Crystal  Space group  Case  Functional  Remark  Result  measured
SrYGaTe₄  P2/c, #13  -  r²SCAN  -  E_f -1.25 eV/atom  -
CsSrNbS₄  P2₁/m, #11  -  HSE  -  calculated E_g (direct) 3.16 eV; calculated band gap including spin-orbit coupling 3.11 eV  -
antifluorite magnesium germanide  -  at the r²SCAN equilibrium geometry  QSGW  -  calculated band gap E_g 0.87 eV  band gap = 0.53 eV (300 K, indirect)
zinc selenide (ZnSe)  -  migration of the antimony interstitial, q=+3  r²SCAN  -  migration barrier in all three dimensions 0.32 eV  -
FeNiB₂  Amm2, #38  -  r²SCAN  -  log-log slope of magnetic moment versus volume 1.76; modulus of hydrostatic compression 260 GPa  -
HfV₂  I4/mmm, #139  -  r²SCAN  -  volume per atom 17.3 A^3/atom  HfV2 (Fd-3m): volume = 16.97 Å³/atom (diffraction)
C4H10CaN2O10  C2/c  -  r2SCAN+rVV10  -  b-axis hole effective mass 5.9 m0; hole effective mass along the c axis 20 m0  -
Y₄PTe₂S  P2/m, #10  -  r2SCAN+rVV10  -  volume-normalised absorption cross-section of a small spherical particle in water over 400–700 nm 20 μm²/μm³; volume-normalised absorption cross-section of a small spherical particle in water over 700–1350 nm 13 μm²/μm³  -
copper molybdate (CuMoO₄)  P1̄, #2  -  r2SCAN+U  -  bulk modulus K 87 GPa  CuMoO4 (α, P-1): bulk modulus = 67 GPa (second-order Birch-Murnaghan fit, B' fixed at 4, high-pressure powder XRD)
bismuth sulfobromide (BiSBr)  P2₁/m, #11  ε_biax = +1.6% in the (100) plane, all other strains zero  HSE06+D3  -  frequency of the lowest Γ-point optical mode (negative values denote imaginary frequencies) 36.06 cm^-1  -
open-framework silicon (Si24)  Cmcm, #63  -  r²SCAN  -  largest ω_LO among the polar modes 536 cm^-1  Si (Fd-3m): zone-centre LO phonon = 517 cm⁻¹ (298 K)
Sr₂MgBiSb  Cmc2₁, #36  conduction electrons  HSE06+SOC  -  absolute Seebeck coefficient S(T = 900 K) at doping level N = 1e+18 cm⁻³ -494 uV/K; absolute Seebeck coefficient S(T = 900 K) at doping level N = 1e+19 cm⁻³ -330 uV/K; absolute Seebeck coefficient S(T = 900 K) at doping level N = 1e+20 cm⁻³ -156 uV/K  -
AsS2  C2  -  r2SCAN+SOC  -  Seebeck coefficient α at 900 K without doping 364 uV/K  -
Sn₅SSe₅Te₄  P3m1, #156  ε_biax = +2% in the (0001) plane, all other strains zero  r2SCAN+D3(BJ)  -  density of states within about 0.4 eV of the Fermi energy 0.218 states/eV per atom; strain energy E_s 7.442 meV per atom; mean in-plane normal stress in the tension-positive convention 2.112 GPa  -
AuGaTeS  Cc, #9  temperature: 600, carriers: electrons, doping: 19  strained cells' stresses (r2SCAN+rVV10)  -  longitudinal elastic stiffness given to AMSET 55 GPa  -
baddeleyite (zirconia)  -  gallium–germanium complex (GaZr–GeZr)  r²SCAN  a level of Ga_Zr–Ge_Zr may be missing  metastable trap level E_t − E_v (-1/-2) 3.47 eV; metastable trap level E_t − E_v (-2/-3) 2.91 eV  -
In₄As₃P  Pmm2, #25  -  r2SCAN+rVV10  -  mean Bader basin volume V_Bader of In 22.9 Å^3; mean Bader basin volume V_Bader of As 32.5 Å^3; mean Bader basin volume V_Bader of P 30.3 Å^3  -
zinc oxide (ZnO)  -  tin–vacancy complex (SnZn–VZn)  HSE  -  pair binding energy for Fermi energy at the valence band edge (positive means attraction) 0.58 eV; pair binding energy for Fermi energy at mid-gap (positive means attraction) 2.21 eV; pair binding energy for Fermi energy at the conduction band edge (positive means attraction) 1.99 eV; pair binding energy for neutral defects (positive means attraction) 5.22 eV  -
La₆FeSn₂S₁₄  P3, #143  -  r2SCAN and HSE06  -  largest ω_LO among the polar modes 403 cm^-1  -
NbRu(111) (P4/mmm) grown on CuTe(001) (Pmmn)  -  -  r2SCAN+rVV10  -  interfacial work of separation 2.40 J m-2; closest atomic contact across the interface 2.56 Å; interfacial contact potential -0.23 eV  -
Sr2OI2  Ibam  -  r2SCAN+rVV10 shifted to the HSE06 gap  -  n_∞ 1.95; electronic dielectric constant 3.78; RI at 589 nm 2.00; zero-frequency electronic birefringence Δn(0) 0.022; optical anisotropy Δn (589 nm) 0.022; Abbe no. 27  -
Sr₂SnGe  Amm2, #38  -  r²SCAN  -  modulus of rigidity 26.9 GPa; elastic modulus 65.7 GPa; Poisson ratio (ν) 0.22; density 4.77 g/cm^3; modulus of hydrostatic compression 39.0 GPa; A^U 0.18  -
AuAlSnTe₄  I4̄, #82  temperature: 600, bands: hse06, carriers: holes, doping: 19  perturbation theory (r2SCAN)  -  high-frequency dielectric constant used as input to AMSET 11.4  -
MgRuPb₂O₆  C2/m, #12  -  GGA-PBEsol  -  density of states within about 0.2 eV of the Fermi energy 0.414 states/eV per atom; spin polarisation in the vicinity of the Fermi level 24.11 %; isotropic shear modulus μ (Hill approximation) 53.01 GPa; E_VRH 140.8 GPa; largest on-site spin moment 0.765 μ_B; Poisson's ratio ν_H in the Hill approximation 0.328  -
ZnSnP₂(110) (I4̄2d) on top of AlGaAs₂(100) (P4̄m2) [zincblende (110)]  -  -  r2SCAN+rVV10 with dielectric-dependent hybrid r2SCAN band edges  not checked against measurements  valence-band edge of ZnSnP₂ above that of AlGaAs₂ -0.02 eV; conduction-band edge of ZnSnP₂ above that of AlGaAs₂ -0.10 eV  -
FePtSe₄  C2/m, #12  -  r2SCAN+rVV10  -  DOS at the Fermi level (SOC included) 0.33 per eV per atom  -
La2NiSb  Pnma  (100) surface, ending in Sb over La and Ni  r2SCAN+rVV10  -  γ_surf 1.16 J m-2  -
MoTeSe  R3m, #160  -  r2SCAN+rVV10  -  effective mass of electrons in the (001) plane 0.66 m0; c-axis electron effective mass 0.55 m0  -
CuZn₂ScO₄  P3̄m1, #164  -  r²SCAN  -  net magnetic moment μ 0.00 μB per atom  -
Mg2Si  Fm-3m  holes  r2SCAN+SOC  The undoped crystal's own electrons and holes change the coefficient by 10 μV/K or more up to 10¹⁹ per cm³ at 600 K and up to 10¹⁹ at 900 K, and the second set's often at heavier doping and lower temperature too. Those values, of which some even have their sign reversed, hang on the gap, and on giving electrons and holes the same relaxation time. r2SCAN usually makes a gap too narrow. HSE06 gives these bands a gap of 0.55 eV  absolute Seebeck coefficient S(T = 300 K) at doping level N = 1e+18 cm⁻³ 564 uV/K; absolute Seebeck coefficient S(T = 300 K) at doping level N = 1e+19 cm⁻³ 367 uV/K; absolute Seebeck coefficient S(T = 300 K) at doping level N = 1e+20 cm⁻³ 179 uV/K; absolute Seebeck coefficient S(T = 300 K) at doping level N = 1e+21 cm⁻³ 48 uV/K  -
hafnium oxide (HfO₂)  Pca2₁, #29  zirconium–vacancy complex (ZrHf–VHf)  HSE  Zr_Hf–v_Hf(-4) may not be converged; Zr_Hf–v_Hf can rearrange into a lower defect; v_Hf(-4) may not be converged; v_Hf can rearrange into a lower defect  pair binding energy for Zr_Hf× + V_Hf′′′′ -> (Zr_Hf–V_Hf)′′′′ (positive means attraction) 0.06 eV  -
CaCuMg₁₄O₁₆  P4/mmm, #123  -  r²SCAN  -  E_f -2.80 eV/atom  -